Simulation summary

[r2SCAN meta-GGA] CaLaIr₄Si₄ (P4/mmm): calculated energy gap = 0.00 eV
[r2SCAN+rVV10 and r2SCAN] ZrSe₂ (P6₃mc): peak electromechanical coupling k² of the shear thickness mode = 0.1 %, maximum e31,f = 0.10 C/m2, maximum thin-film energy harvesting figure of merit = 0.05 GPa
[r2SCAN meta-GGA] Fe₄Rh₅Pd₂ (C2/m): palladium site moment = 0.38 μB
[HISS] FeGa₂Si (P6₃/mmc), -3.6% biaxial (0001) strain at constant perpendicular cell length: frequency of the lowest Γ-point optical mode (negative values denote imaginary frequencies) = 125.3 1/cm
[r2SCAN+U+rVV10] VCl₃·6H₂O (P2₁/c): onset of opposite-spin states below the top of the valence band = 1.22 eV, width of the fully spin-polarized energy window above the CBM = 1.26 eV
[r2SCAN+rVV10] NaEu₄S₅ (I4/m): Eu 5d electron count per atom (filled states) = 1.5, Eu 4f electron count per atom (filled states) = 6.7, barycentre of the filled part of the Eu 4f band referenced to the Fermi energy = -0.32 eV, S 3p electron count per atom (filled states) = 4.7, barycentre of the filled part of the S 3p band referenced to the Fermi energy = -3.19 eV
[r2SCAN meta-GGA] Ti2CN4 (P-3m1): frequency of the lowest Γ-point optical mode (negative values denote imaginary frequencies) = 171.1 1/cm
[r2SCAN+rVV10] Cs₂CdSnTe₄ (C2/c): ρ = 4.88 g/cm³, energy above the lowest-energy combination of other phases = 22 meV per atom, atomisation energy per atom = 2.85 eV/atom
[r2SCAN meta-GGA] RuPdAs₆ (C2/m): ΔHf = -0.32 eV/atom
[r2SCAN+U] RbAgFeF6 (P-421m): B0 = 46 GPa
[r2SCAN+U] Y₂Co(SO₄)₂(TeO₃)₂ (P1̄): lattice vibrational free energy at 50 K = 79 meV per atom, lattice vibrational free energy at 100 K = 77 meV per atom, lattice vibrational free energy at 200 K = 68 meV per atom, lattice vibrational free energy at 298 K = 51 meV per atom, lattice vibrational free energy at 600 K = -34 meV per atom, lattice vibrational free energy at 1000 K = -200 meV per atom
[r2SCAN+U shifted to the HSE06 gap] Co₇Sb₂O₁₂ (C2): refractive index at 589 nm nearly normal to the bc plane = 2.04, index of refraction along b at a wavelength of 589 nm = 2.06, principal refractive index at 589 nm (axis inclined 7° to c) = 2.09
[r2SCAN+U] Tl₂AgCuF₈ (P1̄): density of states at the Fermi level with spin-orbit coupling = 0.11 per eV per atom
[r2SCAN+rVV10] film of hexagonal AcCl₃(101̄0) on rhombohedral Al₂O₃(011̄2): work of interfacial separation = 0.814 J/m², d_min (film–substrate) = 2.32 Å, interface dipole potential step ΔV = 0.734 eV
[r2SCAN meta-GGA] MgSnF₄ (P1̄): electron density-of-states effective mass = 3.3 m_e, electron effective density of states (Nc) at 300 K = 1.5e+20 cm^-3, energy separation to the next conduction band = 0.12 eV, hole eff. mass = 1.7 m_e, hole density-of-states effective mass = 2.8 m_e, effective density of states at the valence band edge at 300 K = 1.2e+20 cm^-3
[r2SCAN meta-GGA] InGa₄N₅ (I4̄), temperature: 300: κph ∥ c (300 K, BTE, r2SCAN) = 79.43 W/m·K; vs experiment: InGa4N5 (alloy, P63mc): thermal conductivity 4.7 W/(m K) (film, doped, 125 nm, along c, 295 K, time-domain thermoreflectance)